DFT results

Compound & Space group & System & measured & Theory & Remark & Result \\
\hline
tetragonal LaYAl2 & No. 123 & - & - & r2SCAN & - & a 3.707 Å; lattice parameter c 7.417 Å \\
3R-WSe2 & R3m & -0.5% biaxial strain in the (0001) plane & unstrained WSe2 (P63/mmc): density = 9.2 g/cm³ & rev-vdW-DF2 & - & a 3.285 Å; lattice parameter c 19.70 Å; D_calc 9.248 g/cm3; ⟨dNN⟩ 2.535 Å; d_min(Se–first shell) 2.535 Å; maximum first-shell bond length around selenium 2.536 Å \\
WAlO4 & Cmmm & - & WAlO4 (C2/m): density = 7.69 g/cm³ (single crystal) & r2SCAN & - & a 6.333 Å; cell parameter along the b axis 6.635 Å; lattice parameter c 2.827 Å; D_calc 7.682 g/cm3; ⟨dNN⟩ 1.896 Å; d_min(Al–first shell) 1.894 Å \\
rhombohedral CaYTeSe & No. 160 & - & - & r2SCAN & - & a 4.235 Å; lattice parameter c 21.27 Å; D_calc 5.059 g/cm3; ⟨dNN⟩ 2.969 Å \\
tetragonal Au2AgSn & No. 123 & - & - & r2SCAN & - & a 3.654 Å; lattice parameter c 5.790 Å \\
Cs2BaCd2Se4 & C2/m & Cl substituting for Se (3-fold site), 1 in 12 & - & HSE06 & - & a 17.53 Å; cell parameter along the b axis 4.580 Å; lattice parameter c 8.791 Å; average distance from the dopant site to its 3 nearest neighbors 3.118 Å; relative change in mean atomic volume 1.101 % \\
monoclinic Ni3Sn4 & No. 12 & - & a = 12.214, b = 4.06, c = 5.219 Å (diffraction, on the paper's own axes) & HSEsol & - & a 12.105 Å; cell parameter along the b axis 3.932 Å; lattice parameter c 5.183 Å; β 104.84 deg \\
cubic CaCu6O8 & No. 225 & iron at the copper position, 1-in-24 replacement & - & r2SCAN & doubtful: the cells may be in different spin or electronic states, so their differences needn't come from the stated change & a 9.157 Å; relative change in mean atomic volume 0.284 % \\
CuAlOSe & P4/nmm & at 0.5 GPa & - & r2SCAN+rVV10 & - & a 3.508 Å; lattice parameter c 8.693 Å; D_calc 5.759 g/cm3; ⟨dNN⟩ 2.206 Å; d_min(Al–first shell) 1.928 Å; maximum first-shell bond length around aluminum 1.928 Å \\
Mn5Si3-type Zr5Si3 & - & - & a = 7.885, c = 5.558 Å (Mn5Si3 type) & r2SCAN0 & - & a 7.971 Å; lattice parameter c 5.549 Å \\
tetragonal RbGaHf2O6 & No. 123 & (110) plane strained biaxially by +1.5% & - & r2SCAN & - & a 5.989 Å; lattice parameter c 4.104 Å; D_calc 6.862 g/cm3; ⟨dNN⟩ 2.077 Å; d_min(Ga–first shell) 1.905 Å; maximum first-shell bond length around gallium 1.926 Å \\
tetragonal Fe3Ni & No. 139 & copper at the iron position (site 1 of 2), 1-in-27 replacement & - & PBEsol & - & a 3.466 Å; lattice parameter c 7.301 Å; average distance from the dopant site to its 12 nearest neighbors 2.488 Å; relative change in mean atomic volume 0.197 % \\